majindeite (Mg2Mo3O8), temperature: 300 by Boltzmann equation in r2SCAN -> average lattice thermal conductivity at room temperature (r2SCAN) 19.0 W/m-K, lattice thermal conductivity along the least conductive direction at room temperature (BTE, r2SCAN) 12.16 W/m-K, lattice thermal conductivity anisotropy ratio κ_max/κ_min at room temperature (BTE, r2SCAN) 1.85, average phonon broadening relative to mode frequency at room temperature from the BTE with the r2SCAN functional 0.78 %, relative coherence contribution to the lattice thermal conductivity at room temperature (BTE, r2SCAN) 1.84 %
perovskite calcium titanium oxide (space group Pnma, orthorhombic), temperature: 300 by Boltzmann equation in r2SCAN -> average lattice thermal conductivity at room temperature (r2SCAN) 3.34 W/m-K, lattice thermal conductivity along the least conductive direction at room temperature (BTE, r2SCAN) 3.19 W/m-K, lattice thermal conductivity anisotropy ratio κ_max/κ_min at room temperature (BTE, r2SCAN) 1.14, average phonon broadening relative to mode frequency at room temperature from the BTE with the r2SCAN functional 5.86 %, relative coherence contribution to the lattice thermal conductivity at room temperature (BTE, r2SCAN) 39.08 % [experiment: thermal conductivity 4.06 W/(m K) (polycrystal, 95.2% dense, 320 K, less the electrons' part, laser flash)]